According to lab measurements, NiAs2 (Pa-3, 12 atoms per cell) has a cell volume V of 192.1 Å³.

In the laboratory, EuO (Fm-3m, Z = 4, diffraction) shows a cell volume V of 136.1 Å³.

In the laboratory, PdAs2 (pyrite, Pa-3, 12 atoms per cell, 298 K) shows a cell volume V of 214.3 Å³.

In the laboratory, Be2Fe (C14, P63/mmc, 12 atoms per cell) shows a cell volume V of 105.4 Å³.

In the laboratory, TiS (TiS (R9,9) type, R-3m, hexagonal axes, 18 atoms per cell) shows a cell volume V of 268.4 Å³.

In the laboratory, PuAl3 (Cu3Au type, Pm-3m, Z = 1) shows a cell volume V of 77.42 Å³.

According to lab measurements, MnAs (pyrrhotite type, P63/mmc, 4 atoms per cell, 293 K) has a cell volume V of 68.22 Å³.

In the laboratory, GeBi2Te4 (R-3m, hexagonal axes, 21 atoms per cell, diffraction) shows a cell volume V of 621.9 Å³.

According to lab measurements, Ca3N2 (β, cubic, Ia-3, Z = 16) has a cell volume V of 1489 Å³.

In the laboratory, YbP2H4NO7 (P21/c, 60 atoms per cell, 120 K, diffraction) shows a cell volume V of 692 Å³.

According to lab measurements, Sr3Sc2Cu2S2O5 (I4/mmm, Z = 2, diffraction) has a cell volume V of 431.7 Å³.

According to lab measurements, Nb5P4Pd4 (I4/m, 26 atoms per cell, 295 K, diffraction) has a cell volume V of 386.3 Å³.

In the laboratory, C8H24F6N2Tc (R-3, hexagonal axes, 123 atoms per cell, 200 K, diffraction) shows a cell volume V of 1108 Å³.

In the laboratory, Ba3Al3As5 (R-3c, hexagonal axes, Z = 18, 200 K, diffraction) shows a cell volume V of 5764 Å³.

In the laboratory, PdO (tetragonal, P42/mmc, Z = 2, 293 K) shows a cell volume V of 49.62 Å³.

According to lab measurements, Mg2Ni (P6222, Z = 6, diffraction) has a cell volume V of 310.5 Å³.

In the laboratory, Fe3O4 (Fd-3m, Z = 8, diffraction) shows a cell volume V of 591.4 Å³.

In the laboratory, Sm (rhombohedral, R-3m, hexagonal axes, 9 atoms per cell) shows a cell volume V of 298.1 Å³.

According to lab measurements, Y (bcc, Im-3m, 2 atoms per cell, high-temperature phase) has a cell volume V of 67.92 Å³.

In the laboratory, BaWO4 (tetragonal, I41/a, 24 atoms per cell) shows a cell volume V of 406.2 Å³.

In the laboratory, Th (alpha, fcc, Cu type, Fm-3m, 4 atoms per cell, 298 K, van Arkel-de Boer metal) shows a cell volume V of 131.4 Å³.

In the laboratory, NiO (Fm-3m, Z = 4, diffraction) shows a cell volume V of 73.03 Å³.

In the laboratory, NdTiO3 (Pnma, 20 atoms per cell, 290 K, X-ray diffraction) shows a cell volume V of 243.6 Å³.

According to lab measurements, MnPd (P4/mmm, 2 atoms per cell, diffraction) has a cell volume V of 29.67 Å³.